Calculated properties

We ran r2SCAN meta-GGA on intermetallic HfRh (space group Pnma, No. 62) and found that its atomic volume is 17.6 Å³ per atom. Experiment gives HfRh (Pm-3m) a volume of 16.80 Å³/atom (diffraction).
When intermetallic LaIrCuAl₅ (space group Imm2, No. 44) is calculated with r2SCAN meta-GGA, the reflectance at 450 nm is 57 %, the reflectance at 550 nm is 59 %, the reflectance at 633 nm is 57 % and the reflectance at 650 nm is 57 %.
We ran HSE06 hybrid DFT on C16H8Br2N2 (space group Cc) and found that its calculated minimum vertical gap between the valence and conduction bands is 2.92 eV and its bandgap calculated with spin–orbit coupling (SOC) is 2.90 eV.
We ran r2SCAN meta-GGA on Ni5Al2 (space group Cccm) and found that its electric field gradient V_zz at Al is -1.95 ×10²¹ V/m², its η of the EFG at Al is 0.87, its absolute value of the nuclear quadrupole coupling constant of aluminum is 6.91 MHz and its highest nuclear quadrupole resonance frequency of aluminum is 1.87 MHz.
When La₆O₅N (space group C2/m, No. 12) is calculated with r2SCAN meta-GGA, the electric field gradient V_zz at N is -0.08 ×10²¹ V/m², the η of the EFG at N is 0.38, the absolute value of the nuclear quadrupole coupling constant of nitrogen is 0.038 MHz and the highest nuclear quadrupole resonance frequency of nitrogen is 0.032 MHz.
We ran r2SCAN meta-GGA on ordered InAs₀.₄P₀.₆ (space group R3m, No. 160) and found that its electron effective mass is 0.04 mₑ.
When lanthanum gold germanide (LaAuGe) (space group P6₃/mmc, No. 194) is calculated with HSE06 hybrid DFT, the bandgap calculated with spin–orbit coupling (SOC) is 0.00 eV.
We ran r2SCAN+rVV10 with HSE06 band edges on the cubic LiBr(100)/cubic BaO(100) interface, fit 2 and found that its valence band offset E_v(LiBr) − E_v(BaO) is -1.76 eV and its conduction band offset E_c(LiBr) − E_c(BaO) is 1.15 eV.
When a (10-10)-oriented surface of iron silicide (Fe₅Si) (space group P-3m1, No. 164) (13.6 Å thick film) is calculated with r2SCAN meta-GGA, the DOS near E_F (about ±0.2 eV) is 0.634 states/eV per atom, the electron spin polarization in an energy window around E_F is -34.61 % and the highest spin moment of any atom is 2.847 μB.
When magnesium mercury zinc telluride (Mg₂HgZnTe₄) (space group Pmm2, No. 25) (+1.6% (100) biaxial strain) is calculated with r2SCAN meta-GGA (remark: doubtful), the static dielectric constant is 11.4.
We ran r2SCAN meta-GGA on intermetallic V₄MnRu₅ (space group P4/mmm, No. 123) and found that its vanadium 3d density of states at the Fermi energy per eV per vanadium atom is 1.17, its manganese 3d density of states at the Fermi energy per eV per manganese atom is 0.19 and its ruthenium 4d density of states at the Fermi energy per eV per ruthenium atom is 0.47.
We ran GFN1-xTB (tight binding) on Si2Ge3C (space group Imm2) (+1% biaxial strain in the (001) plane) and found that its min. optical phonon freq. at Γ (imag. as negative) is 76.14 cm-1.
When intermetallic Mg₅Cu (space group P-62m, No. 189) is calculated with TM (remark: doubtful: it includes the strain energy of another functional's geometry), the formation energy is 0.05 eV/atom.
We ran r2SCAN+rVV10 with HSE06 band edges on Li substituting for Cd in HgCdSeS (space group R3m, No. 160) (in the growth regime where the defect forms most readily) and found that its formation energy in the 0 charge state with the Fermi level at the valence band maximum is 0.63 eV and its formation energy in the -1 charge state with the Fermi level at the valence band maximum is 0.66 eV.
When hole-type charge carriers in cesium lanthanum zinc telluride (CsLaZnTe₃) (space group Cmcm, No. 63) is calculated with HSE06 + SOC, the S (900 K, doping 1e+18 cm⁻³) is 644 uV/K, the S (900 K, doping 1e+19 cm⁻³) is 447 uV/K, the S (900 K, doping 1e+20 cm⁻³) is 256 uV/K and the S (900 K, doping 1e+21 cm⁻³) is 98 uV/K.
We ran r2SCAN+rVV10 on a film of cubic Li₂S(110) on orthorhombic SrBi₂Ta₂O₉(100) and found that its smallest cross-interface atomic separation is 1.81 Å.
When La5PdSe4 (space group I4/mmm) is calculated with r2SCAN+rVV10, the modulus of rigidity (G) is 32.7 GPa, the elastic modulus is 85.3 GPa, the Poisson's ratio is 0.31, the density is 6.61 g/cm³, the bulk modulus is 73.3 GPa and the elastic anisotropy (universal index) is 1.8.
When intermetallic Pd₆AuZn (space group C2/m, No. 12) is calculated with r2SCAN meta-GGA, the ⟨ε_2^inter⟩ (800–2500 nm) is 48.
When barium metavanadate (space group P2₁/c, No. 14) is calculated with r2SCAN meta-GGA, the elastic constant C46 is -15.0 GPa.
When copper zinc platinum oxide (CuZnPtO₄) (space group Imma, No. 74) is calculated with HSE06 hybrid DFT, the largest unsigned sphere-projected magnetic moment among copper sites is 0.74 μB and the largest unsigned sphere-projected magnetic moment among oxygen sites is 0.12 μB.
When Sr(XeF₂)₃(PF₆)₂ (space group C2/m, No. 12) is calculated with r2SCAN+rVV10, the effective mass of holes at 4° to the a-axis is 34 mₑ.
When C4H6O2N2 (space group P21/c) is calculated with r2SCAN+rVV10, the hole mass m_h at 2 degrees from [101] is 0.90 mₑ, the hole effective mass along the b axis is 1.9 mₑ and the hole mass m_h at 14 degrees from [10−1] is 12 mₑ.
When C₂₂H₁₃ClN₂ (space group P-1, No. 2) is calculated with r2SCAN + SOC, the spin-orbit-induced spin splitting in the valence band is 0.00 meV, the valence-band linear Rashba/Dresselhaus spin-splitting coefficient is 0.00 eV Å, the conduction-electron spin splitting is 0.00 meV and the conduction band spin splitting parameter α_c is 0.00 eV Å.
We ran r2SCAN+rVV10 on C₁₂H₈F₃N₃O (space group P-1, No. 2) and found that its per-atom electron population of the occupied C(2p) states is 2.6, its normalized first moment of the occupied C 2p projected density of states about the VBM is -5.15 eV, its per-atom electron population of the occupied H(1s) states is 0.7, its normalized first moment of the occupied H 1s projected density of states about the VBM is -5.99 eV, its per-atom electron population of the occupied O(2p) states is 4.6 and its normalized first moment of the occupied O 2p projected density of states about the VBM is -3.01 eV.